Simulation summary

* MgSnF6 (R-3): r2SCAN avg. on-site spring constant k of Mg 187 N/m, avg. on-site spring constant k of Sn 584 N/m, avg. on-site spring constant k of F 146 N/m
* tetragonal TiWCu (P4/nmm): EAM (force field) V/N 15 Å^3/atom
* hcp Ru (P63/mmc): GFN1-xTB (tight binding) V/N 14 Å^3/atom; vs observed: volume 13.55 Å³/atom (diffraction)
* tetragonal Sr<sub>2</sub>Pb<sub>2</sub>GdCu<sub>3</sub>O<sub>8</sub> (P4/mmm): r2SCAN magnitude of m<sub>s</sub>(Gd) with SOC 6.85 μB, magnitude of m<sub>s</sub>(Cu) with SOC 0.00 μB
* monoclinic ordered ZnTe<sub>0.5</sub>Se<sub>0.5</sub> (Cm), Se<sub>Zn</sub> center, site 2a at 0.24 0 0.75: r²SCAN+rVV10 with HSE06 band edges zero-phonon transition energy for hole capture by the q = -1 defect 1.41 eV, lattice reorganization energy λ (h⁺ capture, initial q = -1) 0.86 eV, mean phonon energy ħω for hole capture at q = -1 9 meV, lower bound on the Huang–Rhys factor S for hole capture in charge state -1 90.2, classical barrier height E<sub>b</sub> for nonradiative h⁺ capture at q = -1 0.09 eV, emission peak energy for radiative hole capture in charge state -1 0.55 eV
* monoclinic ZrO2 (P21/c), La on Zr's site next to La on Zr's site: PBE0 (remark: the host may rearrange around La_Zr–La_Zr(+2); the host may rearrange around La_Zr–La_Zr(0)) (2+/0) transition level above the valence band 0.68 eV
* Er3Si5 on ZnS(110): r2SCAN areal energy density of the interface 0.08 J m-2
* C3H6Cl4CuN2O (P21/c): r²SCAN+rVV10 occupation n_2p per N atom 3.1, occupied N 2p band center relative to the valence band maximum -6.59 eV, occupation n_1s per H atom 0.4, occupied H 1s band center relative to the valence band maximum -7.56 eV, occupation n_3p per Cl atom 5.4, occupied Cl 3p band center relative to the valence band maximum -2.51 eV
* orthorhombic LaMg<sub>6</sub>Zn<sub>6</sub> (Immm): r2SCAN intensity reflection coefficient at 450 nm 71 %, intensity reflection coefficient at 550 nm 77 %, intensity reflection coefficient at 633 nm 78 %, intensity reflection coefficient at 650 nm 78 %
* monoclinic NaLiSiAs<sub>2</sub> (C2/m): r²SCAN shifted to the HSE06 gap long-wavelength limit of the optical refractive index n<sub>∞</sub> 2.89, high-frequency dielectric constant 8.38, 589 nm refractive index 3.17, birefringence Δn at long wavelengths 0.400, birefringence at a wavelength of 589 nm 0.236, direct absorption onset at α = 1 μm⁻¹ 0.91 eV
* monoclinic ZnVO(PO<sub>4</sub>) (C2/c): r²SCAN+U electron effective mass along c 0.98 m0, electron effective mass m* parallel to the reciprocal axis a* 3.5 m0
* rhombohedral FrCr(CO<sub>3</sub>)<sub>2</sub> (R-3): r²SCAN with spin–orbit coupling spin magnetization μ₀M 0.25 T
* cubic CuZr<sub>4</sub>Se<sub>8</sub> (F-43m): r2SCAN mean net atomic charge of Cu from Bader analysis 0.49 e, mean net atomic charge of Zr from Bader analysis 1.99 e, mean net atomic charge of Se from Bader analysis -1.06 e
* trigonal Li<sub>2</sub>Ba<sub>3</sub>Cd<sub>2</sub>As<sub>4</sub> (P-3m1): r²SCAN+rVV10 E<sub>f</sub> -1.0 eV per atom
* tetragonal Hg<sub>2</sub>CdF<sub>6</sub> (P4<sub>2</sub>/mnm): r2SCAN in-plane (ab) electron effective mass 0.42 m0, electron effective mass along c 0.39 m0
* rhombohedral La<sub>2</sub>SbS (R-3m): r²SCAN+rVV10 width of the hyperbolic frequency range 0.00 eV, mean imaginary part of the interband dielectric function from 800 to 2500 nm 7.0
* CoC2O4·2H2O (C2/c): r²SCAN+U+rVV10 molecular-field ordering temperature 23 K, Curie-Weiss temperature θ<sub>CW</sub> -24 K, magnon bandwidth 4.1 meV, maximum spin wave speed c<sub>max</sub> 3.3 km/s
* tetragonal HfNiIrZn (I-4m2): r2SCAN occupation n_3d per Zn atom 9.9, E<sub>F</sub>-referenced center of mass of the occupied Zn 3d partial DOS -7.43 eV
* orthorhombic Mn<sub>5</sub>Co<sub>3</sub> (Cmmm): PBEsol+DMFT at 600 K with a fixed double counting, paramagnetic gap in the paramagnetic DMFT spectral function 0.0 eV, largest equal-time local moment along one axis in DMFT 3.47 μB, long-lived local magnetic moment (DMFT) 3.23 μB
* rhombohedral K<sub>4</sub>AtO<sub>6</sub> (R-3c): r2SCAN E<sub>f</sub> -1.1 eV per atom
* tetragonal Ca<sub>2</sub>Mg<sub>2</sub>As<sub>2</sub>O (I4/mmm): r²SCAN with spin–orbit coupling intrinsic σ/τ at 900 K 0.0020 ×10¹⁸ per Ω m s
* Mg2FeRuAs2 (C2/m): r2SCAN worst-axis ρ<sub>0λ</sub> 57.5 ×10⁻¹⁶ Ω m²
* monoclinic CsCrSnF<sub>6</sub> (Cm): HSE06 calculated minimum direct band gap 5.02 eV, bandgap calculated with spin–orbit coupling (SOC) 4.94 eV
* tetragonal Ti<sub>10</sub>Mn<sub>8</sub>FeCu (I4/mmm): PBEsol (remark: doubtful) DOS near E<sub>F</sub> (about ±0.4 eV) 1.056 states/eV per atom